DFT results

At the PBEsol, quasi-harmonic to first order, at constant pressure, with the electrons' part, if any level, orthorhombic Gd2Ni3B6 [Cmmm] shows a heat capacity at constant pressure at 300 K by PBEsol of 209 J/(mol K). According to PBEsol, quasi-harmonic to first order, at constant pressure, B2 AuZn has a heat capacity at constant pressure at 300 K by PBEsol of 52.8 J/(mol K). Measurements on AuZn (Pm-3m) find a heat capacity of 52.6 J/(mol K) (298 K). At the a learned potential, harmonic, at constant volume, on a structure that the potential relaxed and DFT didn't level, CsNa2Li2Cl5 [Amm2] shows a harmonic heat capacity at 298 K by a learned potential of 234 J/(mol K). At the PBEsol, quasi-harmonic to first order, at constant pressure level, orthorhombic BeB2 [Cmcm] shows a heat capacity at constant pressure at 300 K by PBEsol of 39.0 J/(mol K). At the PBEsol level, hexagonal Be [P6_3/mmc] shows a lowest optical phonon at the zone centre (negative if imaginary) of 474.1 cm⁻¹, a mean linear thermal expansion coefficient at 300 K of 10.05 10⁻⁶/K, a thermal expansion coefficient across the c axis at 300 K of 11.33 10⁻⁶/K, a thermal expansion coefficient along the c axis at 300 K of 7.499 10⁻⁶/K, a mean Grüneisen parameter at 300 K of 1.138 and a heat capacity at constant pressure at 300 K of 15.69 J/(mol K). In the lab, it shows a linear thermal expansion coefficient of 11.3 10⁻⁶/K (HCP, 298 K), a linear thermal expansion coefficient of 12 10⁻⁶/K (α, hcp, in the basal plane, 293 K), a linear thermal expansion coefficient of 11 10⁻⁶/K (A3, single crystal, along c), a Grüneisen parameter of 1.2 (295 K, experimental ambient value of the thermodynamic parameter) and a heat capacity of 16.4 J/(mol K) (hcp, 298 K). At the PBEsol, harmonic level, cubic TaZn2 [Fd-3m] (element: Zn) shows a ratio of the lowest phonon gap's upper edge to its lower (1 if there is no gap) by PBEsol of 1, a zero-point energy by PBEsol of 30.5 meV per atom, a vibrational entropy at 298 K by PBEsol of 99.6 J/(mol K), a mean frequency of Zn's vibrations by PBEsol of 184 cm⁻¹, a mean force constant of Zn by PBEsol of 146 N/m and a root-mean-square displacement of Zn along one axis at 0 K by PBEsol of 0.040 Å. At the PET-OMAD-S (machine-learned potential) level, CsLaS2 [R-3m] shows an entropy at 298.15 K of 167.40 J/(mol K). According to PET-OMAD-S (machine-learned potential), Ru (under 3 GPa) has a lowest optical phonon at the zone centre (negative if imaginary) of 210.0 cm⁻¹, a mean linear thermal expansion coefficient at 300 K of 5.626 10⁻⁶/K, a thermal expansion coefficient across the c axis at 300 K of 3.962 10⁻⁶/K, a thermal expansion coefficient along the c axis at 300 K of 8.954 10⁻⁶/K, a mean Grüneisen parameter at 300 K of 1.978 and a heat capacity at constant pressure at 300 K of 23.11 J/(mol K). When Ru (P63/mmc) at ambient pressure is measured, the linear thermal expansion coefficient is 6.4 10⁻⁶/K (298 K). When Ru (hcp, P63/mmc) at ambient pressure is measured, the linear thermal expansion coefficient is 6.7 10⁻⁶/K (in the basal plane, 300 K) and the heat capacity is 24.1 J/(mol K) (at 0 or 20 C, source inconsistent). When Ru (hexagonal, P63/mmc) at ambient pressure is measured, the linear thermal expansion coefficient is 8.8 10⁻⁶/K (along c, 323 K). According to PET-OMAD-S (machine-learned potential), Ga2BP3 [P3m1] has a lowest optical phonon at the zone centre (negative if imaginary) of 73.52 cm⁻¹, a mean linear thermal expansion coefficient at 300 K of 4.203 10⁻⁶/K, a thermal expansion coefficient across the c axis at 300 K of 4.891 10⁻⁶/K, a thermal expansion coefficient along the c axis at 300 K of 2.826 10⁻⁶/K, a mean Grüneisen parameter at 300 K of 0.620 and a heat capacity at constant pressure at 300 K of 122.10 J/(mol K). According to PET-OMAD-S (machine-learned potential), rock-salt RbCl [Fm-3m] has a mean linear thermal expansion coefficient at 300 K of 37.80 10⁻⁶/K, a mean Grüneisen parameter at 300 K of 1.581, a heat capacity at constant pressure at 300 K of 51.66 J/(mol K) and an entropy at 298.15 K of 95.96 J/(mol K). In the lab, it shows a linear thermal expansion coefficient of 36 10⁻⁶/K (293 K), a Grüneisen parameter of 1.39 (NaCl structure, from thermal data), a heat capacity of 51.21 J/(mol K) (rock-salt, 298 K) and a standard entropy of 95.9 J/(mol K) (298 K). According to a learned potential, harmonic, at constant volume, on a structure that the potential relaxed and DFT didn't, Sc2ZrO5 [P-1] has a harmonic heat capacity at 298 K by a learned potential of 148.0 J/(mol K). At the PET-OMAD, anharmonic (SCPH), at 300 K (on a structure that the potential relaxed and DFT didn't) level, rhombohedral Pb2SnGeTe4 [R-3m] (temperature: 300) shows a volume at 300 K by SCPH in a learned potential of 31.38 Å³ per atom and a vibrational entropy at 300 K by SCPH in a learned potential of 412.8 J/(mol K). According to PBEsol, harmonic, tetragonal BaCu2S2 [I4/mmm] (element: Cu) has a ratio of the lowest phonon gap's upper edge to its lower (1 if there is no gap) by PBEsol of 1.22, a zero-point energy by PBEsol of 27.8 meV per atom, a vibrational entropy at 298 K by PBEsol of 188.0 J/(mol K), a harmonic heat capacity at 298 K by PBEsol of 118.0 J/(mol K), a mean frequency of Cu's vibrations by PBEsol of 107 cm⁻¹ and a root-mean-square displacement of Cu along one axis at 298 K by PBEsol of 0.122 Å. According to PET-OMAD-S (machine-learned potential), CsCl-type RbI [Pm-3m] has a mean linear thermal expansion coefficient at 300 K of 43.30 10⁻⁶/K, a mean Grüneisen parameter at 300 K of 1.701, a heat capacity at constant pressure at 300 K of 52.88 J/(mol K) and an entropy at 298.15 K of 119.14 J/(mol K). In the lab, RbI (B1, Fm-3m) shows a standard entropy of 118.4 J/(mol K) (298.15 K). In the lab, RbI (Fm-3m) shows a linear thermal expansion coefficient of 39.2 10⁻⁶/K (283 K) and a heat capacity of 12.5 cal/(mol K) (298 K). In the lab, RbI (NaCl structure, Fm-3m) shows a Grüneisen parameter of 1.51 (298 K, thermodynamic). At the PBEsol level, KNa3Mg4Sb4 [I4mm] shows a mean linear thermal expansion coefficient at 300 K of 23.75 10⁻⁶/K, a mean Grüneisen parameter at 300 K of 1.399, a heat capacity at constant pressure at 300 K of 294.8 J/(mol K) and an entropy at 298.15 K of 465.1 J/(mol K). At the PBEsol level, InAlN2 [P3m1] shows a lowest optical phonon at the zone centre (negative if imaginary) of 142.6 cm⁻¹, a mean linear thermal expansion coefficient at 300 K of 3.667 10⁻⁶/K, a thermal expansion coefficient across the c axis at 300 K of 4.333 10⁻⁶/K, a thermal expansion coefficient along the c axis at 300 K of 2.337 10⁻⁶/K, a mean Grüneisen parameter at 300 K of 0.774 and a heat capacity at constant pressure at 300 K of 71.44 J/(mol K). According to r²SCAN+U, harmonic, beta-Li2TiO3 [C2/c] has a ratio of the lowest phonon gap's upper edge to its lower (1 if there is no gap) by r2SCAN+U of 1, a zero-point energy by r2SCAN+U of 72.0 meV per atom and a vibrational entropy at 298 K by r2SCAN+U of 92.4 J/(mol K). Experiment gives it a standard entropy of 92.05 J/(mol K) (298 K). At the PBEsol, harmonic, at constant volume level, LaYAg2Te4 [P-3m1] (element: Ag) shows a harmonic heat capacity at 298 K by PBEsol of 196.0 J/(mol K). According to PET-OMAD-S (machine-learned potential), C15 LaPt2 has a lowest optical phonon at the zone centre (negative if imaginary) of 48.00 cm⁻¹, a mean linear thermal expansion coefficient at 300 K of 11.59 10⁻⁶/K, a mean Grüneisen parameter at 300 K of 2.432, a heat capacity at constant pressure at 300 K of 75.12 J/(mol K) and an entropy at 298.15 K of 137.64 J/(mol K). At the PET-OMAD, quasi-harmonic to first order, at constant pressure, on a structure that the potential relaxed and DFT didn't level, cubic YMg [Pm-3m] shows a heat capacity at constant pressure at 300 K by a learned potential of 48.4 J/(mol K). At the PBEsol level, tetragonal AlGaP2 [P-4m2] shows a mean linear thermal expansion coefficient at 300 K of 3.857 10⁻⁶/K, a mean Grüneisen parameter at 300 K of 0.573, a heat capacity at constant pressure at 300 K of 85.04 J/(mol K) and an entropy at 298.15 K of 95.12 J/(mol K). At the PBEsol, quasi-harmonic to first order, at constant pressure, with the electrons' part, if any level, cubic Er3Sc [Pm-3m] shows a heat capacity at constant pressure at 300 K by PBEsol of 102.8 J/(mol K). According to PBEsol, B19 WIr [Pmma] has a lowest optical phonon at the zone centre (negative if imaginary) of 101.2 cm⁻¹, a mean linear thermal expansion coefficient at 300 K of 5.475 10⁻⁶/K, a mean Grüneisen parameter at 300 K of 2.204, a heat capacity at constant pressure at 300 K of 49.00 J/(mol K) and an entropy at 298.15 K of 68.86 J/(mol K). At the PBEsol, harmonic level, cubic Rb2TiF6 shows a ratio of the lowest phonon gap's upper edge to its lower (1 if there is no gap) by PBEsol of 1.14, a zero-point energy by PBEsol of 42.0 meV per atom, a vibrational entropy at 298 K by PBEsol of 319.5 J/(mol K), a harmonic heat capacity at 298 K by PBEsol of 194.4 J/(mol K) and a frequency of the octahedra's tilt by PBEsol (negative if imaginary) of 19 cm⁻¹. At the PBEsol level, tetragonal RhIrAl2 [P4/mmm] shows a lowest optical phonon at the zone centre (negative if imaginary) of 124.7 cm⁻¹, a mean linear thermal expansion coefficient at 300 K of 8.198 10⁻⁶/K, a mean Grüneisen parameter at 300 K of 2.018, a heat capacity at constant pressure at 300 K of 90.88 J/(mol K) and an entropy at 298.15 K of 104.48 J/(mol K). At the a learned potential, quasi-harmonic to first order, at constant pressure, on a structure that the potential relaxed and DFT didn't level, hexagonal Zr3Nb2Sn4 [P6_3/mcm] shows a heat capacity at constant pressure at 300 K by a learned potential of 216.9 J/(mol K). According to PET-OMAD-S (machine-learned potential), monoclinic MgCd3Te4 [Cm] has a mean linear thermal expansion coefficient at 300 K of 4.195 10⁻⁶/K, a mean Grüneisen parameter at 300 K of 0.413, a heat capacity at constant pressure at 300 K of 193.44 J/(mol K) and an entropy at 298.15 K of 366.24 J/(mol K). At the harmonic phonons (r²SCAN, with PBEsol's Born charges) level, CuNbO3F [P-1] shows a vibrational entropy at 298 K by r2SCAN of 122.4 J/(mol K), a lowest phonon among the waves that double the cell (negative if imaginary) by r2SCAN of 35 cm⁻¹, a highest phonon at Γ without the LO shift by r2SCAN of 940 cm⁻¹, a mean phonon frequency by r2SCAN of 352 cm⁻¹, a zero-point energy by r2SCAN of 65.6 meV per atom and a most imaginary phonon (negative, or 0 if there is none) by r2SCAN of 0 cm⁻¹. At the PBEsol level, B1 KBr shows a mean linear thermal expansion coefficient at 300 K of 40.22 10⁻⁶/K, a mean Grüneisen parameter at 300 K of 1.618, a heat capacity at constant pressure at 300 K of 51.92 J/(mol K) and an entropy at 298.15 K of 96.40 J/(mol K). In experiments on KBr (Fm-3m), the linear thermal expansion coefficient is 40 10⁻⁶/K (from volume expansion, one third of beta), the Grüneisen parameter is 1.5 (NaCl structure, from thermal data), the heat capacity is 52.4 J/(mol K) (300 K) and the standard entropy is 95.9 J/(mol K) (cubic, 298 K). According to PBEsol, quasi-harmonic to first order, at constant pressure, with the electrons' part, if any, hexagonal MgRh3SiB [P-62m] has a heat capacity at constant pressure at 300 K by PBEsol of 133.8 J/(mol K). At the PBEsol level, A-type Y2O3 [P-3m1] shows an entropy at 298.15 K of 105.10 J/(mol K). In experiments on Y2O3 (Ia-3), the standard entropy is 99.08 J/(mol K) (298 K). At the PET-OMAD-S (machine-learned potential) level, α′-Ag3In [Pm-3m] (at 5 GPa) shows a lowest optical phonon at the zone centre (negative if imaginary) of 107.7 cm⁻¹, a mean linear thermal expansion coefficient at 300 K of 18.20 10⁻⁶/K, a mean Grüneisen parameter at 300 K of 2.862, a heat capacity at constant pressure at 300 K of 101.72 J/(mol K) and an entropy at 298.15 K of 170.24 J/(mol K). In experiments on Ag3In (alloy, P63/mmc) at ambient pressure, the linear thermal expansion coefficient is 18.63 10⁻⁶/K (343 to 523 K, thermomechanical analysis).